Reported measurements

- Ni3V2O8 (Cmce, 52 atoms per cell, powder, 299 K, X-ray diffraction): unit cell volume (measured) 556.4 Å³, or 10.70 Å³ per atom
- PbH5C4O2Cl (P21/c, Z = 4, 296 K, diffraction): unit cell volume (measured) 587 Å³, or 11.29 Å³ per atom
- C12H8Cu3N14O6 (P-1, Z = 1, 293 K, diffraction): unit cell volume (measured) 506 Å³, or 11.77 Å³ per atom
- SmBa2SbO6 (Fm-3m, Z = 4): unit cell volume (measured) 618.5 Å³, or 15.46 Å³ per atom
- KH7C4O6 (Cc, Z = 4, 291 K, diffraction): unit cell volume (measured) 718.2 Å³, or 9.98 Å³ per atom
- Ti (β, bcc, Im-3m, 2 atoms per cell, high-temperature phase): unit cell volume (measured) 36.37 Å³, or 18.18 Å³ per atom
- CoS2 (pyrite, Pa-3, Z = 4): unit cell volume (measured) 168.6 Å³, or 14.05 Å³ per atom
- Ho2Te4O11 (C2/c, Z = 4, diffraction): unit cell volume (measured) 978.4 Å³, or 14.39 Å³ per atom
- NiN2O6 (Pa-3, Z = 4, diffraction): unit cell volume (measured) 390.6 Å³, or 10.85 Å³ per atom
- Hg2AlF5(H2O)2 (I4cm, 56 atoms per cell, single crystal, X-ray diffraction): unit cell volume (measured) 633.4 Å³, or 11.31 Å³ per atom
- Mn (alpha, I-43m, 58 atoms per cell): unit cell volume (measured) 703.5 Å³, or 12.13 Å³ per atom
- ErCo4B (P6/mmm, Z = 2): unit cell volume (measured) 147.5 Å³, or 12.29 Å³ per atom
- YbAl3B4O12 (R32, hexagonal axes, 60 atoms per cell, diffraction): unit cell volume (measured) 532.8 Å³, or 8.88 Å³ per atom
- RbCl (rock salt, Fm-3m, Z = 4, 293 K): unit cell volume (measured) 280.8 Å³, or 35.09 Å³ per atom
- GdS (cubic, Fm-3m, Z = 4): unit cell volume (measured) 172.4 Å³, or 21.55 Å³ per atom
- Ag2Te (β, cubic, Fm-3m, 12 atoms per cell): unit cell volume (measured) 284.9 Å³, or 23.74 Å³ per atom
- Al2CdTe4 (I-4, Z = 2, powder): unit cell volume (measured) 441 Å³, or 31.50 Å³ per atom
- NdH3(CO2)3 (R3m, hexagonal axes, Z = 3, 296 K, X-ray diffraction): unit cell volume (measured) 394.8 Å³, or 10.12 Å³ per atom
- Ca2Fe2O5 (Pnma, 36 atoms per cell, diffraction): unit cell volume (measured) 445.8 Å³, or 12.38 Å³ per atom
- UGeO4 (I41/a, 24 atoms per cell, diffraction): unit cell volume (measured) 290.2 Å³, or 12.09 Å³ per atom
- ThPb (I41/amd, Z = 4, diffraction): unit cell volume (measured) 233.2 Å³, or 29.15 Å³ per atom
- LaNi3Mn2 (alloy, P6/mmm, 6 atoms per cell, 295 K, neutron powder diffraction): unit cell volume (measured) 96.75 Å³, or 16.12 Å³ per atom
- GaN (wurtzite, P63mc, 4 atoms per cell): unit cell volume (measured) 45.62 Å³, or 11.40 Å³ per atom
- Sn (Fd-3m, 8 atoms per cell, 90 K): unit cell volume (measured) 272.5 Å³, or 34.06 Å³ per atom